DFT results

| Compound | Symmetry | Theory | Average volume per atom [Å3/atom] | experimental value |
|---|---|---|---|---|
| Ta | Im-3m | r2SCAN | 18.1 | volume 18.01 Å³/atom (diffraction) |
| H1 Pd1 | P63/mmc | r2SCAN | 8.7 | H1 Pd1 (Fm-3m): volume 8.12 Å³/atom (diffraction) |